Compound  Space group  System  Functional  Volume per atom [Å³ per atom]  observed
Ag$_{2}$FeGeSe$_{4}$  Pmn2$_{1}$  -  r²SCAN  24.8  -
La$_{5}$Ni$_{6}$Ga$_{11}$  Cmmm  -  r²SCAN  18.3  -
MgCd$_{2}$Hg$_{2}$Te$_{5}$  I$\bar{4}$m2  [001] axis strained uniaxially by -1%  PET-MAD-S 1.6 (machine-learned potential)  35.0  -
Rh$_{3}$CuIn$_{2}$  P4/mmm  -  r²SCAN  15.2  -
L12 NbIr$_{3}$  -  biaxial ε$_{∥}$ = +1.5%, (001) plane  SCAN  14.6  unstrained NbIr3 (Pm-3m): volume = 14.72 Å³/atom (diffraction)
Fe$_{5}$Al$_{4}$  I4/mmm  -  r²SCAN  12.9  -
Al$_{8}$C$_{2}$S$_{7}$O  Cm  biaxial ε$_{∥}$ = -0.75%, (010) plane  PBEsol  18.1  -
Y$_{4}$MnN$_{5}$  Immm  -  r²SCAN  13.7  -
chalcopyrite CuInS2  I-42d  -1.5% biaxial strain in the (001) plane  SOGGA  20.3  unstrained CuInS2 (I-42d): volume = 21.20 Å³/atom (diffraction)
TiSn$_{3}$Sb$_{5}$  C2/m  -  r2SCAN+rVV10  27.1  -
VZnAl$_{2}$  I$\bar{4}$m2  -  optPBE-vdW  14.7  -
Ti$_{2}$VPdN  P4/mmm  -  r²SCAN  13.3  -
CsMgVF$_{6}$  Imma  -  r2SCAN+U  15.4  -
Ba$_{4}$LuMn$_{3}$O$_{12}$  R$\bar{3}$m  -  r2SCAN+U  13.7  -
Sn(PO$_{4}$)Cl  C2/c  -  r²SCAN  14.8  -
Fe$_{5}$Co  P2/m  -  EAM (force field)  11.6  -
ZnMoSe$_{4}$  P2/c  -  PBEsol  21.6  -
Ti2Nb3Ru5  P4/mmm  at 2.5 GPa  PBEsol  14.8  -
Ag$_{6}$Au$_{12}$Sb  R$\bar{3}$  -  r²SCAN  18.5  -
Hf$_{4}$IrNi$_{3}$  R$\bar{3}$m  -  r²SCAN  16.2  -
Sc$_{2}$PtAu  Fm$\bar{3}$m  -  r²SCAN  18.5  -
Na$_{2}$Ca$_{3}$Si$_{6}$O$_{16}$  P$\bar{1}$  -  r²SCAN  13.3  volume = 12.95 Å³/atom (diffraction)
Ho$_{2}$Cu$_{4}$GaSi$_{3}$  P4mm  -  r²SCAN  15.7  -
PtIrSe4  P2/m  -  r2SCAN+rVV10  20.1  -
Pb3WO6  C2/m  -  HSE06  15.6  -
Nb2CS MAX phase  P63/mmc  -  r²SCAN  13.8  -
CaAl$_{2}$As$_{2}$  R$\bar{3}$m  -  LDA  22.3  -
Co$_{3}$TiO$_{8}$  P6$_{3}$mc  -  r2SCAN+U  9.9  -
AgFeAsO$_{4}$  I$\bar{4}$  -  r²SCAN  14.3  -
Sc$_{0.5}$Dy$_{0.5}$AlO$_{3}$  Pnma  substitutionally disordered alloy  r²SCAN  9.8  -
Pb$_{2}$MgTeO$_{6}$  R3  -  r²SCAN  12.8  Pb2MgTeO6 (Fm-3m): volume = 12.72 Å³/atom (diffraction)
PmHoO$_{2}$Te  P2$_{1}$/m  -  r²SCAN  21.1  -